Calculations on Sc2Si2O7 [P21/c] (on the lattice of Y2Si2O7) with DD-r2SCANH yield a calculated minimum direct band gap of 7.800 eV.
With r2SCAN+rVV10 with HSE06 band edges, we obtain for CdSnP2(100) (I-42d) grown on AlInAs2(001) (P-4m2) [zincblende (100)], coincidence cell 3 (remark: not checked against measurements) a valence-band offset (CdSnP2 minus AlInAs2) of -0.17 eV and a conduction-band offset (CdSnP2 minus AlInAs2) of -0.37 eV.
Calculations on a film of V5Si3(110) (I4/mcm) on GeS(100) (Pnma) with r2SCAN+rVV10 (remark: this method failed a lab check: work of separation) yield a work of separation of 2.35 J m-2.
Calculations on tetragonal NbTl2FrS4 [I-42m] ([110] axis strained uniaxially by -0.8%) with r²SCAN yield a lowest ω_opt(Γ) (< 0 if imaginary) of 25.39 cm^-1, a direction-averaged optical dielectric constant of 5.039 and a direction-averaged n(0) of 2.245.
With HSE06, we obtain for rhombohedral AlGaN2 [R-3m] a calculated band gap of 3.80 eV.
Calculations on rhombohedral Tl3SbS3 [R3m] with r2SCAN + spin-orbit coupling yield a SOC-induced valence-band spin splitting of 0.00 meV and a conduction band spin-splitting energy of 500 meV.
Calculations on amorphous Al0.51Ti0.49Ox with r2SCAN+rVV10 (remark: a learned potential made the glass; this method failed its lab check; its conductivities tend to be low) yield an Allen-Feldman thermal conductivity at 300 K of 1.34 W/m·K and a thermal diffusivity at 300 K of 0.518 mm²/s.
With r2SCAN+rVV10, we obtain for monoclinic AlH5 [P2/m] a formation energy relative to the convex hull of 35 meV atom⁻¹, a cohesion energy of 2.59 eV/atom and a calculated density of 0.95 g cm⁻³.
Calculations on tetragonal GaZn2AgSe4 [I-42m] ([110] axis strained uniaxially by -1.2%) with Hartree-Fock yield a lowest ω_opt(Γ) (< 0 if imaginary) of 56.83 cm^-1.
With r²SCAN, we obtain for monoclinic NiCu2O2 [C2/c] an average nickel spin moment with its induced spin polarisation included of 2 μ_B.
Calculations on marcasite-type RuSb2 [Pnnm] with r²SCAN yield a formation energy from the elements of -0.28 eV/atom. Experimentally, it has a formation enthalpy of -50.4 kJ/mol (by direct synthesis calorimetry).
With r²SCAN, we obtain for monoclinic calcium metavanadate(20-1) [C2/m] a surface energy γ of 0.62 J m-2.
Calculations on Ba2Au4In3Bi [P-4m2] with r²SCAN yield a hyperbolic window width of 0.00 eV and a mean interband ε″ (800–2500 nm) of 44.
Calculations on orthorhombic Zn6Cu6Zr [Immm] with r²SCAN yield an average partial charge on zirconium by Bader partitioning of 1.58 e, an average partial charge on copper by Bader partitioning of -0.28 e and an average partial charge on zinc by Bader partitioning of 0.01 e.
Calculations on orthorhombic Ir2NiCoLa8 [Cmmm] with r²SCAN yield a volume-normalised absorption cross-section of a small spherical particle in water over 400–700 nm of 20 μm²/μm³ and a volume-normalised absorption cross-section of a small spherical particle in water over 700–1350 nm of 4.5 μm²/μm³.
With r²SCAN, we obtain for the dilute C_Si defect in tetragonal dizirconium silicide [I4/mcm] (remark: with a chemical potential of -2.48 eV for the replaced atom) a dissolution energy from the elemental solute of 0.17 eV.